Simulation summary

K3Ag3As2 (R-3m) / r2SCAN+rVV10 / V/N: 26.9 Å3/atom; vs experimental value: volume = 27.64 Å³/atom (diffraction)